Zr2HgN (Cmcm), cell parameters taken from Zr2ZnN
functional: optB88-vdW
N(E) within ~0.2 eV of E_F: 0.476 states/eV per atom

HgZn2Be7Te10 (C2)
functional: r²SCAN+rVV10
signed distance to the hull of all other phases (positive above): 23 meV/atom
E_coh: 3.22 eV per atom

Y3MgRhIr2Zn2 (Amm2)
functional: DFT-r2SCAN
Y 4d partial density of states at the Fermi level per eV per Y atom: 0.60
Rh 4d partial density of states at the Fermi level per eV per Rh atom: 0.26
Ir 5d partial density of states at the Fermi level per eV per Ir atom: 0.33
Zn 3d partial density of states at the Fermi level per eV per Zn atom: 0.009

ErB2C2 (P4/mbm)
functional: DFT-r2SCAN
imaginary part of the dielectric constant due to interband transitions at 3 eV: 4.3
imaginary part of the dielectric constant due to interband transitions at 5 eV: 4.7

Ti5Sn3 (P63/mcm), Ta substituting for Ti (15-fold site), 1 in 20
functional: PET-OMat-S (machine-learned potential)
substitution energy: 0.73 eV

Ti3Nb3Ir2 (R32)
functional: DFT (LDA)
remark: doubtful: it includes the strain energy of another functional's geometry
heat of formation: -0.55 eV per atom

K2LiAlP2 (Ibam)
functional: DFT-r2SCAN
mean atomic volume: 23.0 A^3/atom

Ag3Au4Al2 (C2/m)
functional: DFT-r2SCAN
N(E_F) including spin-orbit coupling: 0.25 per eV per atom

Zr2AgAl (I4/mmm), (100) surface, 8.6 Å film
functional: DFT-PBEsol
specific surface energy: 1.70 J m-2

γ-germanium selenide (P6_3mc)
functional: r²SCAN+rVV10
remark: doubtful: the gap is so narrow that the bands may be crossed or inverted
calculated E_gap: 0.08 eV
experiment: GeSe (P63mc): optical gap 0.5 eV (nanostructure, doped, 295 K, synchrotron FTIR absorbance)

Pb2Ce2N2Se3 (R-3m), temperature: 600, bands: hse06, carriers: electrons, doping: 19
functional: r²SCAN's bands fitted to HSE06's (with spin-orbit coupling)
E_CBM − E_VBM of the bands used (HSE06+SOC): 0.97 eV

Hf2CuAl (Amm2)
functional: DFT-PBEsol
minimum optical phonon frequency ω_min at the Γ point (imaginary modes negative): 106.0 cm^-1

BaMgAu2Zn2 (P-3m1)
functional: DFT-PBEsol
remark: doubtful
c-axis resistivity due to electron-phonon scattering at 300 K: 75.24 uOhm cm

Zr6MoAu (I4/mmm)
functional: DFT-r2SCAN
imaginary part of the dielectric constant due to interband transitions at 0.5 eV: 97
imaginary part of the dielectric constant due to interband transitions at 0.75 eV: 64
imaginary part of the dielectric constant due to interband transitions at 1 eV: 40
imaginary part of the dielectric constant due to interband transitions at 1.25 eV: 36
imaginary part of the dielectric constant due to interband transitions at 1.5 eV: 31
imaginary part of the dielectric constant due to interband transitions at 2 eV: 26

Sc3Au2Cu (P4/mmm)
functional: LAK
remark: doubtful: it includes the strain energy of another functional's geometry
heat of formation: -0.59 eV per atom

InGaAlSb3 (Imm2), gallium on the aluminum site (Ga(Al)), at the allowed chemical potentials that minimize its formation energy
functional: r²SCAN+rVV10 with HSE06 band edges
energy of formation for net charge 0 with the electron chemical potential at the VBM: 0.00 eV